Simulation summary

crystal	space group	system	method	remark	computed minimum direct energy gap [eV]	expt.
LiAgB2C2	P-3m1	-	r2SCAN	-	0.876	-
SnSb2Te4	R-3m	-	PBE	doubtful: the gap is so narrow that the bands may be crossed or inverted	0.135	-
CaMg2As2	P-3m1	at 4 GPa	HSE06@PBE	-	2.739	-
MgZnO2	P-6m2	-	GW (G0W0 from PBE)	-	3.787	MgZnO2 (alloy, P63mc): band gap = 4.5 eV (film)
trigonal H$_{2}$CdO$_{2}$	P$\bar{3}$m1, No. 164	(0001) biaxial strain, ε = -1%	HSE06@PBE	-	3.714	-
trigonal Cd$_{2}$SSe	P3m1, No. 156	(0001) biaxial strain, ε = -1%	HSE06@PBE	-	1.421	-
alpha-rhombohedral boron	-	-	GW (G0W0 from PBE)	-	2.248	B (amorphous): smallest direct gap = 2.08 eV (298 K, onset of direct absorption, tentative assignment, 0.37 um film, optical absorption)
monoclinic InGaN$_{2}$	Cm, No. 8	-	r2SCAN+D3(BJ)	-	0.841	In0.5Ga0.5N (alloy, wurtzite, P63mc): band gap = 1.75 eV (film, 295 K, optical absorption)
rhombohedral InAlN$_{2}$	R$\bar{3}$m, No. 166	constrained to the ScAlN$_{2}$ lattice	PBEsol	-	2.679	Al0.5In0.5N (alloy, wurtzite, P63mc): optical gap = 2.56 eV (film, sputtered on sapphire, degenerate n-type 10^20-10^21 cm-3, Burstein-Moss shifted)
orthorhombic LiC	Immm, No. 71	at 4 GPa	LDA	-	3.055	-
wurtzite cadmium sulfide(11$\bar{2}$0) slab	-	d$_{slab}$ = 8.3 Å	PBE	-	1.912	bulk CdS (P63mc): band gap = 2.5 eV
rutile GeO2	P42/mnm	-	r2SCAN+D3(BJ)	-	2.356	band gap = 4.68 eV (rutile, 10 K, optical absorption)
elpasolite Cs$_{2}$NaYBr$_{6}$	-	-	HSE06@PBE	-	5.624	-
tetragonal CdZnSe$_{2}$	P$\bar{4}$m2, No. 115	ε_[001] = -3%, uniaxial	PBEsol	-	0.767	unstrained CdZnSe2 (alloy, F-43m): band gap = 2.1 eV (experimental value quoted from Adachi's 2009 compilation)
trigonal MgZnSSe	P3m1, No. 156	-	PBE0@PBE	-	3.475	-
CuAu-ordered AlGaN$_{2}$	P$\bar{4}$m2, No. 115	(001) biaxial strain, ε = +2%	HSE06@PBE	-	4.072	-